1. WGe₂ on a Si(001) substrate: r2SCAN with HSE06 band edges n-type SBH 0.526 eV, p-type SBH 0.593 eV
2. Ba₇Pd₂Ag₂ [Imm2, orthorhombic]: DFT (r2SCAN) average Bader charge of Ba 0.91 e, average Bader charge of Pd -1.80 e, average Bader charge of Ag -1.39 e
3. triple perovskite Ba₃CoNb₂O₉: r2SCAN+U net magnetization 0.0 μB/atom [experiment: saturation moment per atom = 0.14 μB (powder, in a saturating field, 0.64 K, high-field VSM)]
4. La2CuP2O [C2/m]: r2SCAN+SOC Eg (r2SCAN+SOC) 0.06 eV
5. Bi12NiO20 [C2]: r2SCAN+U average phonon frequency ⟨ω⟩ 256 cm-1, Debye temperature θD from the average phonon frequency 491 K, largest phonon band gap 47 cm-1, phonon zero-point energy EZP 47.6 meV atom⁻¹, gravimetric heat capacity at constant volume (298 K) 0.242 J/g·K
6. C13H11ClO3S [P-1]: r2SCAN+rVV10 magnitude of e²qQ/h at the Cl site 70.7 MHz, maximum chlorine nuclear quadrupole resonance (NQR) frequency 35.4 MHz
7. Na₃OCl [Pm3̄m, cubic], O_Cl, growth conditions giving the lowest defect formation energy: r2SCAN with HSE06 band edges energy of formation for net charge 0 with the electron chemical potential at the VBM 1.22 eV, energy of formation for net charge -1 with the electron chemical potential at the VBM 2.62 eV
8. Ba₂AgGa₂ [C2/m, monoclinic]: DFT (r2SCAN) electric field gradient Vzz at Ag 14.1 ×10²¹ V/m², Ag-site field-gradient asymmetry parameter 0.43